monoclinic ordered Hg$_{0.5}$Zn$_{0.5}$Te$_{0.25}$S$_{0.75}$ [Cm] by optPBE-vdW => minimum optical phonon frequency ω$_{min}$ at the Γ point (imaginary modes negative) 16.73 cm-1
orthorhombic Ba$_{2}$MgZrS$_{5}$ [Cmc2$_{1}$] by r2SCAN + SOC => spin-splitting energy ΔE (VB) 0.00 meV, valence-band spin-splitting constant 0.06 eV Å, magnitude of the conduction-band spin splitting 0.00 meV
zabuyelite (Li$_{2}$CO$_{3}$) by rev-vdW-DF2 => theoretical VBM–CBM gap 5.1 eV; vs experimental value: optical gap = 7.5 eV (roughly, between 7.1 and 7.6 eV by the onset's assumed shape, at 295 K, by reflection electron energy loss spectroscopy)
orthorhombic Sr$_{3}$Ir$_{2}$Sb$_{3}$ [Cmcm], 121Sb Mössbauer effect by r2SCAN+rVV10 => mean isomer shift δ with respect to InSb 1.21 mm/s
NaCu2AsSe4 [P-42m] by r2SCAN => volume 24 Å³ per atom
monoclinic Na$_{3}$BP$_{2}$ [P2$_{1}$/c] by r2SCAN+rVV10 => calculated density 1.74 g/cc, energy relative to the most stable decomposition products 26 meV/atom, cohesive energy per atom 3.25 eV per atom; vs experimental value: density = 1.696 g/cm³ (monoclinic, single crystal, X-ray density)
tetragonal CoPd$_{8}$ [I4/mmm] by r2SCAN => worst-axis resistivity scaling figure of merit ρ$_{0}$ × λ 8.61 ×10⁻¹⁶ Ω m², degree of transport spin polarisation 26 %
hexagonal Mn$_{4}$GaSiC$_{2}$ [P-6m2] by r2SCAN => free-carrier plasma energy without interband screening 2.82 eV, smallest principal Drude plasma energy ħω_p 2.22 eV, energy of the lowest-lying plasmon 13.93 eV, solar absorptance of an opaque sample 46 %, T$_{vis}$ of a 10 nm film 18 %, energy width ΔE of the hyperbolic window 0.00 eV
orthorhombic BaCu$_{2}$HfS$_{4}$ [I222] by HSE06 => theoretical minimum direct band gap 2.537 eV
monoclinic ordered Sc$_{0.125}$Ga$_{0.875}$N [Cm] by HSE06 => theoretical VBM–CBM gap 3.4 eV
KAg2Cl3 [Immm] by PBEsol (remark: without LO-TO splitting) => highest phonon wavenumber at q = 0 (without LO–TO splitting) 237 cm-1
orthorhombic Sr$_{4}$Au$_{3}$Al [Pmm2] by r2SCAN => bulk modulus 37 GPa
tetragonal WFePd$_{6}$ [P4/mmm] by r2SCAN + SOC => W orbital magnetic moment (spin quantization axis along b) -0.046 Bohr magnetons
Co3CrSe4 [P-43m] by r2SCAN+U and HSE06 => ε$_{inf}$ 8.22, ionic dielectric constant 4.62, real part of the refractive index 2.87, birefringence Δn 0.610, sub-bandgap reflectance 0.233, optical polarizability 31.3 Å³ per formula unit
orthorhombic Ca$_{3}$PbSe$_{4}$ [Cmmm] by r2SCAN+rVV10 => theoretical smallest direct gap 2.70 eV, theoretical band gap with SOC 2.29 eV
trigonal VSeTe [P3m1] by r2SCAN+rVV10 => calculated density 6.108 g/cc, ⟨d$_{NN}$⟩ 2.567 Å, unit-cell edge length a 3.554 Å, length of lattice vector c 6.401 Å, V-site bond length averaged over the 6 nearest neighbours 2.610 Å
monoclinic CrV$_{2}$(PO$_{4}$)$_{3}$ [C2/c] by r2SCAN+U shifted to the HSE06 gap => real part of the refractive index at 589 nm with the electric field 58° off the a axis 1.89, b-axis refractive index at 589 nm 1.89, refractive index (589 nm, 25° from c) 1.93
triclinic FeSnF$_{4}$ [P-1], (100) face, top layer SnF, then F, from the bulk band edges by HSE06 => surface electron affinity χ 2.1 eV
rhombohedral CeNF [R-3m], +5.4% [1-100]/[0001] shear strain by revM06 => theoretical VBM–CBM gap 4.3 eV
tetragonal Fe$_{3}$GaAl$_{2}$ [P4/mmm], (001) face by r2SCAN => surface energy 1.9 J m⁻²
Ti2NiAs [P21/m], (001) surface, 13.1 Å film by r2SCAN+rVV10 => electronic density of states near the Fermi level (within about 0.2 eV) 0.978 states/eV per atom
rhombohedral BiMg$_{2}$InO$_{6}$ [R3] by r2SCAN => hole effective mass in the ab plane 3.7 m_0, m$_{h}$* (∥ c) 3.6 m_0
tetragonal NiCu$_{2}$Zn [P4/mmm] by r2SCAN => ΔH$_{f}$ -0.1 eV per atom
L12 Ni$_{3}$Ge [Pm-3m], substitutional lithium impurity at the germanium site, site fraction 1/8 by r2SCAN+rVV10 => electronic density of states near the Fermi level (within about 0.4 eV) 0.593 states/eV per atom, spin polarization near E$_{F}$ -33.62 %, total spin moment per cell 4.509 Bohr magnetons, maximum spin magnetic moment on a single atom 0.261 Bohr magnetons